[HSE06+D3] Sc2CBr2 (space group P-3m1, No. 164): calculated least direct gap = 1.99 eV, density = 4.55 g/cm³
[r²SCAN+U] MoPbCsF6 (space group F-43m, No. 216): calculated least direct gap = 4.14 eV
[HSE06] K2NbVO6 (space group Amm2): calculated least direct gap = 4.12 eV
[r²SCANh] SnCuIrZr (space group F-43m, No. 216): calculated least direct gap = 1.56 eV, density = 11.51 g/cm³
[HSE06+D3] TlCl (space group Cmcm, No. 63): calculated least direct gap = 3.08 eV, density = 6.70 g/cm³ [lab value: TlCl (Pm-3m): smallest direct gap 3.42 eV; TlCl (cubic, Pm-3m): density 7.004 g/cm³]
[r²SCANh] NbNaO2 (space group P63/mmc, No. 194): calculated least direct gap = 2.41 eV, density = 5.68 g/cm³, energy above competing phases = -97 meV/atom
[HSE06] In4SbAs3 (space group I-42m, No. 121): calculated least direct gap = 0.21 eV
[HSE06] BiRhTh (space group F-43m, No. 216): calculated least direct gap = 1.08 eV
[PBE] RbLaSe4 (space group P4/nbm): calculated least direct gap = 1.32 eV
[HSE06] HfTaO3N (space group Pc): calculated least direct gap = 3.75 eV, density = 10.80 g/cm³, energy above competing phases = 104 meV/atom [lab value: Ta0.5Hf0.5N0.5O1.5 (alloy, P21/c): smallest direct gap 2.66 eV (diffuse reflectance)]
[HSE06] TlRbSe (space group Pnma, No. 62): calculated least direct gap = 2.13 eV
[r2SCAN] GaLiSiO4 (space group I-4, No. 82): calculated least direct gap = 5.60 eV
[HSE06] In3Rb2Br9 (space group P-3m1, No. 164): calculated least direct gap = 2.02 eV
[PBE0] BaBiF5 (space group R3m): calculated least direct gap = 7.60 eV, density = 7.03 g/cm³, energy above competing phases = 120 meV/atom
[r2SCAN] CsAu(IO3)4 (space group P1): calculated least direct gap = 2.53 eV [lab value: CsAu(IO3)4 (C2): band gap 2.6 eV]
[HSE06] NaAuSb2I8 (space group C2/m): calculated least direct gap = 2.05 eV
[HSE06] CuCsI2 (space group C2/c, No. 15): calculated least direct gap = 3.70 eV
[HSE06] GaCu2Se2I (space group I-4m2, No. 119): calculated least direct gap = 1.11 eV
[HSE06+D3] HgICl (space group I212121): calculated least direct gap = 2.73 eV, density = 5.87 g/cm³
[HSE06] Cs2PbCl4 (space group I4/mmm): calculated least direct gap = 3.44 eV, density = 3.61 g/cm³, energy above competing phases = 14 meV/atom
[HSE06] CrFe3O6 (space group Pc, No. 7): calculated least direct gap = 3.24 eV, density = 5.28 g/cm³, energy above competing phases = 7 meV/atom
[HSE06] B2O3 (space group I-42d): calculated least direct gap = 7.44 eV, density = 1.08 g/cm³ [lab value: B2O3 (amorphous): density 1.843 g/cm³]
[HSE06] anti-Ruddlesden–Popper Bi2Ca4O: calculated least direct gap = 1.76 eV
[HSE06] LiIn2PS2 (space group I-4m2): calculated least direct gap = 2.16 eV
[HSE06] Cd2HgCs3P3 (space group Pmmn, No. 59): calculated least direct gap = 0.72 eV
[HSE06] orthorhombic PbCsBr3: calculated least direct gap = 2.65 eV
[r²SCAN+rVV10] ScBaHO2 (space group P4/mmm, No. 123): calculated least direct gap = 3.22 eV
[HSE06] Mo2NaSbO8 (space group C2, No. 5): calculated least direct gap = 3.77 eV
[HSE06] Tl3SbO3 (space group P21/c): calculated least direct gap = 2.42 eV
[HSE06] YCs3F6 (space group R-3, No. 148): calculated least direct gap = 8.32 eV
[HSE06] IrCdNa2O4 (space group P2/m, No. 10): calculated least direct gap = 1.37 eV
[HSE06] Na4TlF5 (space group R-3m): calculated least direct gap = 3.02 eV